DFT results

formula	space group	system	theory	result	experiment
Hf$_{4}$Rh$_{5}$Ir	C2/m	(310) facet	r2SCAN	surface energy σ 2.32 J m-2	-
Rb$_{2}$Ca(CO$_{3}$)$_{2}$	R-3m	-	r2SCAN	energy above the hull (EAH) 0.0 meV atom⁻¹; atomization energy per atom 5.42 eV/atom; ρ 3.41 g/cm3	-
LaPtAuSn$_{2}$	P4/nmm	-	r2SCAN	N(E$_{F}$) including spin-orbit coupling 0.35 per eV per atom	-
skutterudite IrP3	Im-3	(310) surface, ending in half a plane of Ir over P	r2SCAN	Δz of surface Ir (positive away from the slab center) -0.30 Å	-
NbAu$_{2}$	P6/mmm	under an applied pressure of 4 GPa	PBEsol	mean atomic volume 16.5 Å^3/atom	NbAu2 (P6/mmm) at ambient pressure: volume 16.69 Å³/atom (diffraction)
LaAgMo2O8	I-4	+3% biaxial strain in the (001) plane	DD-RSH-CAM	calculated E$_{g}$ (direct) 5.592 eV	-
FePt4Ni4	I4/mmm	-2.4% uniaxial strain along [100]	PBEsol	net magnetic moment μ 0.76 μB/atom	-
ScHfZn3	Cmcm	-	r2SCAN	ħω_p 3.90 eV; r.m.s. Fermi speed 3.68 ×10⁵ m/s; ρλ 13.0 ×10⁻¹⁶ Ω m²; lowest Drude plasma frequency 2.22 eV; maximum plasma frequency 5.14 eV; figure of merit ρλ along the optimal transport axis 8.35 ×10⁻¹⁶ Ω m²	-
CsHgF$_{4}$	C2/c	-	r²SCAN shifted to the HSE06 gap	index of refraction for c-polarized light (589 nm) 1.78; real part of the refractive index for E ∥ b at 589 nm 1.84; refractive index at 589 nm normal to the bc plane 2.15	-
Y$_{2}$GeMoO$_{8}$	I-4	-	r2SCAN	ordinary refractive index 2.114; n (E ∥ c) 2.035	-
K2NiF4-type potassium tetrafluorozincate	-	-	r²SCAN+D3(BJ)	mean atomic volume 15.0 Å^3/atom	volume 15.42 Å³/atom (diffraction)
RhAu$_{8}$	I4/mmm	-	r2SCAN	interband part of Im ε(ω) at a photon energy of 3 eV 9.2; interband part of Im ε(ω) at a photon energy of 5 eV 5.4	-